Simulation summary

| Compound | Symmetry | System | measured | Method | Remark | Result |
|---|---|---|---|---|---|---|
| orthorhombic Ba1 Bi1 La1 O4 | #74 | - | - | r2SCAN meta-GGA | has imaginary modes | maximum imaginary frequency in the phonon spectrum (given as negative) -180 cm⁻¹; max. phonon frequency 495 cm⁻¹ |
| rhombohedral F3 Pd1 | #167 | - | volume 12.78 Å³/atom (diffraction) | r2SCAN meta-GGA | - | volume 12.9 Å³/atom |
| rhombohedral Co1 Mg2 Zn3 | #166 | - | - | WC | - | density of states within about 0.4 eV of the Fermi energy 0.473 states/eV per atom |
| tetragonal As4 Ca2 Ni3 Zn1 | #115 | - | - | r2SCAN meta-GGA | - | modulus of elasticity in shear 38.1 GPa; Young's modulus E 101 GPa; Poisson's ratio ν 0.33; density 6.12 g/cm^3; bulk modulus of elasticity 97.7 GPa; universal anisotropy index A^U 0.13 |
| monoclinic Ba2 S2 Si1 Te2 | #11 | - | - | r2SCAN+rVV10 | - | barycentre of the filled part of the Te 5p band referenced to the valence band edge Ev -1.56 eV; electron occupation of the 3p subshell per sulfur atom 5.0; barycentre of the filled part of the S 3p band referenced to the valence band edge Ev -2.61 eV |
| tetragonal Hf3 Mg1 | #139 | - | - | r2SCAN meta-GGA | - | Hf 5d projected DOS at the Fermi level (states/eV per Hf atom) 0.61 |
| cubic Am1 Ba2 Cd1 O6 | #225 | - | - | HSE06 hybrid DFT | - | calculated Eg 2.37 eV |
| tetragonal As4 Cd1 Ge1 In2 | #121 | - | - | r2SCAN+rVV10 | - | volume 26.5 Å³/atom |
| trigonal H6 Li2 O6 Pd1 | #147 | - | - | r2SCAN+rVV10 | - | principal component of the electric field gradient at the lithium site 0.028 ×10²¹ V/m²; ηQ(Li) 0.00; absolute value of eQV_zz/h at the lithium nucleus 0.027 MHz; highest pure quadrupole resonance frequency of lithium 0.014 MHz; principal component of the electric field gradient at the oxygen site -12.8 ×10²¹ V/m²; ηQ(O) 0.69 |
| monoclinic Hg2 Mg1 Te3 | #9 | hole transport | - | r2SCAN + spin-orbit coupling | The undoped crystal's own electrons and holes change the coefficient by 10 μV/K or more up to 10¹⁸ per cm³ at 600 K and up to 10¹⁹ at 900 K, and the second set's often at heavier doping and lower temperature too. Those values, of which some even have their sign reversed, hang on the gap, and on giving electrons and holes the same relaxation time. r2SCAN usually makes a gap too narrow. HSE06 gives these bands a gap of 0.77 eV | (PF/τ)_max (300 K) 5.7 ×10¹⁰ W/(m K² s); (PF/τ)_max (600 K) 16 ×10¹⁰ W/(m K² s); (PF/τ)_max (900 K) 28 ×10¹⁰ W/(m K² s) |
| orthorhombic Mg1 Te2 Zn1 | #26 | (100)-plane biaxial strain: +2.4%, cell clamped out of plane | - | DFT (PBEsol) | - | lowest ω_opt(Γ) (< 0 if imaginary) 39.38 cm⁻¹; average high-frequency dielectric constant 7.091; isotropically averaged refractive index n(λ → ∞) 2.663 |
| triclinic Br4 Pu1 Sc1 | #2 | - | - | r2SCAN+rVV10 | - | energy above the hull (EAH) 52 meV/atom; cohesive energy (E_coh) 4.06 eV atom⁻¹; density 5.64 g/cm^3; heat of formation with spin-orbit effects included -1.713 eV atom⁻¹ |
| orthorhombic Ag1 F5 Mg2 | #63 | - | - | HISS+SOC | - | volume 12.5 Å³/atom |
| tetragonal O1 V1 | #119 | - | - | HSE06 hybrid DFT | - | magnetization M 0.00 Bohr magnetons per atom |
| tetragonal Ti1 W4(110) | #87 | 14.9 Å thick film | - | HSE06 hybrid DFT | - | workfunction 4.04 eV |
| orthorhombic In2 O6 W1 | #58 | - | - | r2SCAN shifted to the HSE06 gap | - | refractive index along the a axis at 589 nm 2.09; real part of the refractive index for E ∥ b at 589 nm 2.31; nc(589 nm) 2.17 |
| Li4GaBr5 | I4/m | - | - | DFT (PBEsol) | - | hole eff. mass (directional harmonic avg.) 0.433 mₑ; isotropic shear modulus μ (Hill approximation) 14.33 GPa; Hill-averaged Young's modulus 36.49 GPa; ν_VRH 0.273; vL (polycrystal) 3.505 km/s |
| monoclinic N2 S1 Te2 Y4 | #12 | - | - | HSE06 hybrid DFT | - | calculated Eg^dir 1.78 eV; calculated band-gap energy (incl. SOC) 1.51 eV; calculated lowest direct bandgap including spin-orbit interaction 1.73 eV |
| orthorhombic Al1 F5 Mn1 | #71 | - | - | r2SCAN meta-GGA | - | lowest ω_opt(Γ) (< 0 if imaginary) 26.25 cm⁻¹ |
| tetragonal Br5 Cl2 Cs3 Mg2 | #139 | - | - | HSE06 hybrid DFT | - | calculated Eg 4.63 eV |
| tetragonal Co2 La2 O7 | #82 | - | - | r2SCAN+U shifted to the HSE06 gap | - | long-wavelength limit of the optical refractive index n∞ 3.16; optical dielectric constant 10.0; refractive index at 589 nm 3.11; long-wavelength birefringence 0.190; birefringence Δn at 589 nm 0.243; E_onset (direct absorption, α = 1/μm) 0.81 eV |
| C-type RhP₃O₉ | #9 | - | - | r2SCAN shifted to the HSE06 gap | - | RI at 589 nm (vibration direction 49° from a) 1.76; real part of the refractive index for E ∥ b at 589 nm 1.76; refractive index (589 nm, 12° from c) 1.82 |
| tetragonal Mn1 Mo1 O6 Sr2(001) | #87 | outermost layer a half-occupied layer of Sr, subsurface O | - | r2SCAN+U | - | sphere-integrated magnetisation of the outermost molybdenum atoms 0.48 Bohr magnetons; sphere-integrated magnetisation of the outermost manganese atoms 3.13 Bohr magnetons |
| tetragonal Pt2 Y1 Zn9 | #141 | - | - | r2SCAN meta-GGA | - | DOS(EF) 0.43 per eV per atom |